Computed values

## B2 LiMg [Pm-3m]
DFT-r2SCAN results
remark: doubtful
Fermi-surface average of v_F: 9.676 10⁵ m/s

## D022 VAl3 [#139]
PW91 results
Fermi-surface average of v_F: 2.143 10⁵ m/s

## BaGe [#63], on the lattice of BaSi
DFT-PBE results
remark: doubtful
Fermi-surface average of v_F: 3.220 10⁵ m/s

## CoCu2Al [#123]
DFT-PBEsol results
Fermi-surface average of v_F: 3.573 10⁵ m/s
VRH shear modulus G: 78.98 GPa
polycrystalline Young's modulus (Hill): 206.2 GPa
VRH Poisson's ratio: 0.305

## LaTe [P63/mmc]
DFT-r2SCAN results
Fermi-surface average of v_F: 3.894 10⁵ m/s

## AgIn3 [#187]
DFT-PBE results
remark: doubtful
Fermi-surface average of v_F: 10.81 10⁵ m/s

## CsCl-type MgPd, -1% biaxial strain in the (001) plane
DFT (LDA) results
remark: doubtful
Fermi-surface average of v_F: 6.283 10⁵ m/s

## beta-LiAg [#221]
rSCAN results
remark: doubtful
Fermi-surface average of v_F: 9.462 10⁵ m/s

## fcc Ag, at 3 GPa
AM05 results
Fermi-surface average of v_F: 14.26 10⁵ m/s
Drude ħω_p (rms average over x, y and z): 9.316 eV
directionally averaged resistivity–mean free path product: 8.217 10⁻¹⁶ Ω m²
expt.: Ag (Fm-3m) at ambient pressure: plasma energy = 9.01 eV (from infrared optical properties)

## alpha-NiS [#194], -2.4% uniaxial strain along [1-100]
DFT (LDA) results
remark: doubtful
Fermi-surface average of v_F: 3.518 10⁵ m/s

## hcp La
optB88-vdW results
Fermi-surface average of v_F: 3.584 10⁵ m/s

## ScPt [#221], on the lattice of ScCu
rVV10 results
remark: doubtful
Fermi-surface average of v_F: 6.764 10⁵ m/s

## NbC [P63/mmc]
DFT-PBE results
remark: doubtful
Fermi-surface average of v_F: 4.287 10⁵ m/s

## GaIn2 [#225], on the lattice of PtIn2
DFT-PBE results
remark: doubtful
Fermi-surface average of v_F: 12.40 10⁵ m/s

## IrCuAl2 [#187], on the lattice of AgCuAl2
DFT-PBEsol results
remark: doubtful
Fermi-surface average of v_F: 4.974 10⁵ m/s

## LaPb3 [Pm-3m]
DFT-PBE results
remark: doubtful
Fermi-surface average of v_F: 5.052 10⁵ m/s

## hcp Mg [P63/mmc]
DFT-PBEsol results
remark: doubtful
Fermi-surface average of v_F: 9.198 10⁵ m/s

## L12 ScGa3 [Pm-3m], on the lattice of ScAl3
DFT-PBE results
remark: doubtful
Fermi-surface average of v_F: 6.345 10⁵ m/s

## MgAl [#227], on the lattice of LiAl
DFT (LDA) results
remark: doubtful
Fermi-surface average of v_F: 10.39 10⁵ m/s

## Ag2CuSn [#119]
DFT-r2SCAN results
remark: doubtful
Fermi-surface average of v_F: 9.856 10⁵ m/s

## ZrS [#129]
DFT-PBE results
remark: doubtful
Fermi-surface average of v_F: 4.716 10⁵ m/s